First-principles data

Q: What does DFT-r2SCAN give for orthorhombic potassium cuprate(III) [No. 63]?
A: The volume is 17.3 Å³/atom.
Experimentally, KCuO2 (Cmcm) has a volume of 17.33 Å³/atom (diffraction).

Task: estimate the DFT-r2SCAN result for post-perovskite calcium iridate.
Answer: volume 11.3 Å³/atom
Experiment gives it a volume of 11.31 Å³/atom (205 K, diffraction).

Q: What does DFT-HSE06 give for monoclinic InGaAl4Sb4As2 [No. 8]?
A: The volume is 28.0 Å³/atom.

Q: What does DFT-r2SCAN give for rhombohedral Co2FeRhSe6 [No. 146]?
A: The volume is 17.4 Å³/atom.

Task: estimate the DFT-PBEsol result for Ca2CrO4 [I4/mmm] (no spin).
Answer: volume 11.3 Å³/atom

Task: estimate the DFT-r2SCAN result for hexagonal ScRh6SiAs3 [No. 187].
Answer: volume 14.9 Å³/atom

Task: estimate the r2SCAN+rVV10 result for hexagonal Ge2Bi2Te5 [No. 164].
Answer: volume 31.2 Å³/atom

Q: What does DFT (LDA) give for 1T-platinum diselenide [No. 164] (ε_[11-20] = +0.5%, uniaxial)?
A: The volume is 19.8 Å³/atom.
Experiment gives unstrained PtSe2 (P-3m1) a volume of 20.18 Å³/atom (diffraction).

Q: What does HISS give for K2TeS2 [Cmc21]?
A: The volume is 29.9 Å³/atom.

Q: What does DFT-r2SCAN give for MgCu2Zn [Fm-3m]?
A: The volume is 13.5 Å³/atom.

Q: What does DFT-r2SCAN give for NbFe2Pt [P4/mmm]?
A: The volume is 13.9 Å³/atom.

Q: What does PET-OMat-S (machine-learned potential) give for monoclinic TaW2C2 [No. 12]?
A: The volume is 12.1 Å³/atom.

Q: What does DFT-r2SCAN give for tetragonal Hf4Ru3Rh [No. 139]?
A: The volume is 16.9 Å³/atom.

Q: What does DFT-r2SCAN give for triclinic Sr3Ru2O9 [No. 2]?
A: The volume is 13.9 Å³/atom.

Q: What does DFT-r2SCAN give for tetragonal Zr5MnRu4 [No. 123]?
A: The volume is 17.6 Å³/atom.

Q: What does r2SCAN+rVV10 give for triclinic C10H8ClMnN3O2 [No. 2]?
A: The volume is 10.5 Å³/atom.

Q: What does r2SCAN+U+rVV10 give for monoclinic Ag3NiCl8 [No. 12]?
A: The volume is 22.8 Å³/atom.

Q: What does DFT-PBEsol give for tetragonal TiNbN [No. 129]?
A: The volume is 12.5 Å³/atom.

Q: What does GFN1-xTB (tight binding) give for monoclinic Al2In2NP3 [No. 8]?
A: The volume is 21.1 Å³/atom.

Q: What does DFT-r2SCAN give for Ni7Ge [P-6m2] (remark: doubtful)?
A: The volume is 10.8 Å³/atom.

Q: What does MACE-MPA-0 (machine-learned potential) give for trigonal Mg2Ag3In [No. 164]?
A: The volume is 19.0 Å³/atom.

Q: What does r2SCAN+rVV10 give for tetragonal AgBCl4 [No. 112]?
A: The volume is 25.7 Å³/atom.

Q: What does DFT-r2SCAN give for orthorhombic AgCNS [No. 58] (biaxial ε_∥ = +0.75%, (001) plane)?
A: The volume is 20.3 Å³/atom.
In the lab, unstrained AgCNS (Pnnm) shows a volume of 20.16 Å³/atom (diffraction).

Q: What does r2SCAN+rVV10 give for Y4GeTe2S [P2/m]?
A: The volume is 26.1 Å³/atom.

Q: What does r2SCAN+rVV10 give for monoclinic RhS4 [No. 14]?
A: The volume is 19.1 Å³/atom.

Task: estimate the PET-OMat-S (machine-learned potential) result for monoclinic Sr2Co2CP2 [No. 12].
Answer: volume 17.7 Å³/atom

Task: estimate the vdW-DF2 result for B20 cobalt monosilicide.
Answer: volume 11.5 Å³/atom

Task: estimate the TM result for trigonal TiCrSe2 [No. 162] (remark: doubtful).
Answer: volume 17.4 Å³/atom

Task: estimate the DFT-r2SCAN result for tetragonal Zn4GaAl4 [No. 139].
Answer: volume 15.5 Å³/atom

Task: estimate the r2SCAN+rVV10 result for LaCeI5 [P21/m].
Answer: volume 40.0 Å³/atom

Task: estimate the DFT-r2SCAN result for monoclinic praseodymium orthotantalate [No. 14].
Answer: volume 13.4 Å³/atom

Q: What does r2SCAN+rVV10 give for triclinic C10H14FeN4O12 [No. 2]?
A: The volume is 8.6 Å³/atom.
Measurements on it find a volume of 9.23 Å³/atom (292 K, diffraction).